zinc-blende ZnSe (F-43m), +3% biaxial strain in the (110) plane; Stillinger-Weber (force field); average volume per atom 23.5 Å3/atom [experimental value: unstrained ZnSe (F-43m): volume = 22.55 Å³/atom (diffraction)]
trigonal Be2MgN2 (P-3m1), -1% strain applied along the [0001] axis; TPSS; average volume per atom 7.7 Å3/atom [experimental value: unstrained Be2MgN2 (P-3m1): volume = 7.70 Å³/atom (diffraction)]
Cu2CrO5 (I41/a); DFT (r2SCAN); average volume per atom 11.4 Å3/atom
tetragonal YTlSe2 (I4/mcm); DFT (PBEsol); average volume per atom 27.6 Å3/atom
tetragonal VTi2CN2 (I4/mmm); DFT (PBEsol); average volume per atom 9.1 Å3/atom
antifluorite K2Te; DFT (PBE); average volume per atom 46.5 Å3/atom [experimental value: volume = 46.50 Å³/atom (diffraction)]
trigonal In2Al4As4BiP (P3m1), superlattice with 1/1 periodicity; PET-OMat-S (machine-learned potential); average volume per atom 26.2 Å3/atom
Sr2ZnN2 (I4/mmm), at 5 GPa; PBE+D4; average volume per atom 18.0 Å3/atom [experimental value: Sr2ZnN2 (I4/mmm) at ambient pressure: volume = 19.24 Å³/atom (diffraction)]
cubic BaF2; WC; average volume per atom 19.3 Å3/atom [experimental value: volume = 19.86 Å³/atom (diffraction)]
beta-Li3N, +1.5% strain applied along the [1-100] axis; DFT (PBEsol); average volume per atom 8.5 Å3/atom [experimental value: unstrained Li3N (P6/mmm): volume = 11.36 Å³/atom (diffraction)]
orthorhombic IrRuP (Pnma); DFT (r2SCAN); average volume per atom 14.2 Å3/atom
gamma-MnO2H; r2SCAN+U; average volume per atom 8.5 Å3/atom [experimental value: volume = 8.45 Å³/atom (diffraction)]
Li8Mn2Pt3RuO16 (P1); r2SCAN+U; average volume per atom 9.9 Å3/atom
Bi2Al2Cr2O9 (Pbam); DFT (r2SCAN); average volume per atom 12.6 Å3/atom
zinc-blende ZnS, under biaxial strain of +1.6% in the (001) plane; Stillinger-Weber (force field); average volume per atom 20.0 Å3/atom [experimental value: unstrained ZnS (F-43m): volume = 19.84 Å³/atom (diffraction)]
B1 SrTe; SevenNet-0 (machine-learned potential); average volume per atom 38.1 Å3/atom
V4WO13 (Pm); DFT (r2SCAN); average volume per atom 12.8 Å3/atom
tetragonal Cd2AgPd3Mg2 (P4/mmm); DFT (r2SCAN); average volume per atom 16.8 Å3/atom
orthorhombic Sn4Pd (Ccce); vdW-DF; average volume per atom 27.3 Å3/atom [experimental value: volume = 23.55 Å³/atom (diffraction)]
rhombohedral ordered Na2.5Li0.5Bi (R3m); r2SCAN+rVV10; average volume per atom 25.6 Å3/atom
trigonal AlGaNAs (P3m1); MACE-MPA-0 (machine-learned potential); average volume per atom 16.7 Å3/atom
tetragonal TlICl (I4/mmm); r2SCAN+rVV10; average volume per atom 42.5 Å3/atom
tetragonal Al8Mn4Lu (I4/mmm); DFT (r2SCAN); average volume per atom 15.2 Å3/atom
trigonal Pb2BaF6 (P-3m1); DFT (r2SCAN); average volume per atom 18.1 Å3/atom